Calculated properties

Within r2SCAN, Ba3Mg2Zn3 [Cmcm] is found to have a D(E_F) of 0.63 per eV per atom.
Within r2SCAN, SrLaCuN₂ [#99] is found to have a ρ of 5.89 g/cm³, an energy relative to competing phases of 11 meV/atom, an E_coh of 4.77 eV atom⁻¹ and a N(E_F) of 0.06 per eV per atom.
Within r2SCAN, USbAs [#129] is found to have an ω_p of 2.33 eV, a √⟨v_F²⟩ of 4.13 ×10⁵ m/s, a resistivity–mean free path product (ρλ) of 43.7 ×10⁻¹⁶ Ω m², an ω_p,min of 0.76 eV, a Drude plasma energy (maximum over directions) of 2.80 eV and a ρλ product along the best axis of 30.8 ×10⁻¹⁶ Ω m².
Within r2SCAN, Pt₂Ga₃/CdS(000-1) is found to have an interfacial energy per unit area (γ_int) of 0.59 J/m^2.
Within r2SCAN, InGa₇O₁₂ [#2] is found to have an average QTAIM atomic volume of In of 11.2 Å3, an average QTAIM atomic volume of Ga of 7.9 Å3 and an average QTAIM atomic volume of O of 12.6 Å3.
Within r2SCAN, Li₃NbO₄ (trilithium niobate) [#139] is found to have an elastic stiffness C11 of 363 GPa, an elastic stiffness C12 of 90.2 GPa, an elastic stiffness C13 of 51.2 GPa, an elastic stiffness C33 of 118 GPa, an elastic stiffness C44 of 106 GPa and an elastic stiffness C66 of 118 GPa.
Within r2SCAN with HSE06 band edges, interstitial hydrogen (Hᵢ) in GaVO₄ (gallium orthovanadate) [#63] is found to have a (0/+) level relative to the valence band maximum of 3.30 eV and a donor ionization energy (0/+) of 1.46 eV.
Within r2SCAN, CrAsSe [#198] (at 300 K) is found to have a κ_ph of 19 W/m·K, an isotope-pure lattice thermal conductivity (LTC) of 20 W/m·K, a κ_L at 100 nm grain size of 9.3 W/m·K, a phononic thermal diffusivity of 9.6 mm²/s, a C_V/V of 2.01 MJ/(m³ K) and a heat-capacity-weighted mean anharmonic linewidth relative to frequency (%) of 0.33.
Within r2SCAN, lithiated spinel LiTiO₂ is found to have a ρ of 4.00 g/cm³, an energy relative to competing phases of 38 meV/atom, an E_coh of 5.82 eV atom⁻¹ and a N(E_F) of 0.42 per eV per atom. In experiments on LiTiO2 (Fm-3m), the density is 3.8 g/cm³ (powder, cubic, disordered Li and Ti).
Within r2SCAN, Na₅LaW₄O₁₆ [#88] is found to have an oxygen 2p occupation number per atom of 4.8 and an occupied O 2p band center relative to the valence band maximum of -1.72 eV.
MgHfAu2 [Fm-3m] (on the lattice of MgHfPd2) was studied in PBEsol, where its near-Fermi-level density of states (DOS, window half-width ≈ 0.2 eV) equals 0.455 states/eV per atom and its mean carrier speed at the Fermi energy equals 6.806 10⁵ m/s.
Within HSE06, C₁₄H₁₃N₅O₅S [#2] is found to have a theoretical direct gap E_g^dir of 3.42 eV and a bandgap calculated with spin–orbit coupling (SOC) of 3.37 eV.
CdTaSbO₆ [#163] was studied in r2SCAN, where its effective mass of electrons equals 0.47 m₀.
Within PBEsol, Ti₂NbC₂ [#15] is found to have a volume of 12.2 Å³ per atom.
Bi₂ScS₄Cl [#12] was studied in PBEsol, where its lowest optical phonon frequency at Γ (imaginary shown as negative) equals 41.71 1/cm.
Within PET-OMat-S (machine-learned potential), a gold dopant on a copper site (Au(Cu)) (site 4 of 4) in Mo₃Cu₄Al₄ [#8] (1 in 12) is found to have a ΔE_sub of -0.02 eV.
C₁₆H₁₂O₂Se₉ [#2] was studied in rVV10, where its volume equals 13.9 Å³ per atom.
Within r2SCAN, a vacancy–gallium defect pair (Va(O)–Ga(Mg)) in MgO (magnesia) is found to have an E_rel (lowest found at r = 3.64 Å, q = +3, zero at the nearest pair) of -0.11 eV and an E_rel (lowest found at r = 4.7 Å, q = +3, zero at the nearest pair) of -0.14 eV.
Within r2SCAN + SOC, C₂₈H₃₈Cl₂Cu₂N₂P₂PtS₂ [#2] is found to have a SOC-induced valence-band spin splitting of 0.00 meV, a valence-band spin-splitting coefficient α of 0.00 eV Å, a SOC-induced conduction-band spin splitting of 0.00 meV and a spin-splitting coefficient α_CB of 0.00 eV Å.
Holes in SnSiO3 [R-3] was studied in r2SCAN + SOC, where its maximum power factor per unit relaxation time (PF/τ) at room temperature equals 2.7 ×10¹⁰ W/(m K² s), its maximum power factor per unit relaxation time (PF/τ) at 600 K equals 7.5 ×10¹⁰ W/(m K² s) and its maximum power factor per unit relaxation time (PF/τ) at 900 K equals 13 ×10¹⁰ W/(m K² s).
Within rev-vdW-DF2, NbWMoSe₆ [#8] (at 2 GPa) is found to have a near-Fermi-level density of states (DOS, window half-width ≈ 0.2 eV) of 0.406 states/eV per atom.
Y₂ZrS₅ [#62] (at 600 K) was studied in r2SCAN, where its wavenumber below which modes carry 50% of the heat in a polycrystal with 100 nm grains equals 61 1/cm and its wavenumber below which modes carry 90% of the heat in a polycrystal with 100 nm grains equals 162 1/cm.
Within r2SCAN, TaCoIrCu [#216] is found to have an electronic density of states N(E_F) with SO coupling of 0.40 per eV per atom and a cohesive energy with SOC of 5.87 eV atom⁻¹.
MgNiPdF6 [P42nm] was studied in r2SCAN+U, where its specific heat at constant volume at 298 K equals 0.622 J/g·K.
Within r2SCAN, La₂Mg₃Ni₂Ga [#8] is found to have a partial DOS of La 5d states at E_F per eV and La atom of 0.66, a partial DOS of La 4f states at E_F per eV and La atom of 0.070, a partial DOS of Ni 3d states at E_F per eV and Ni atom of 0.29, a partial DOS of Ga 4s states at E_F per eV and Ga atom of 0.022 and a partial DOS of Ga 4p states at E_F per eV and Ga atom of 0.43.
The (100) facet of tetragonal barium yttrium tantalate (8.9 Å film) was studied in HSE06, where its theoretical E_g (direct) equals 4.829 eV. Experiment gives bulk Ba2YTaO6 (Fm-3m) a band gap of 4.6 eV (powder, diffuse reflectance).
an InSe(0001) [P-6m2]/ScVO₄(100) stack was studied in r2SCAN+rVV10, where its work of separation equals 0.252 J/m^2, its closest atomic contact across the interface equals 3.17 Å and its potential step due to the interface dipole equals 0.0761 eV.
Within PBEsol, AuGaS₂ [#166] is found to have an ε(0) of 14.3.
Within r2SCAN, La₂Ag₅Zn₅ [#47] is found to have a partial DOS of La 5d states at E_F per eV and La atom of 1.41, a partial DOS of La 4f states at E_F per eV and La atom of 0.13, a partial DOS of Ag 4d states at E_F per eV and Ag atom of 0.051 and a partial DOS of Zn 3d states at E_F per eV and Zn atom of 0.009.
Within HSE06, HgCd3Te4 [R3m] is found to have a ρ of 6.157 g/cm³, an average nearest-neighbour interatomic distance of 2.841 Å, a unit-cell edge length a of 4.642 Å, a c lattice constant of 45.45 Å and an average of the 4 shortest interatomic distances from the Te site of 2.842 Å.
Ta3VRu2 [P4/mmm] was studied in r2SCAN, where its real part ε_1 of the complex permittivity for 633 nm light equals 3.8 and its Im(ε) at 633 nm equals 28.
KSrIrWO₆ [#216] was studied in r2SCAN+U, where its volume equals 12.3 Å³ per atom.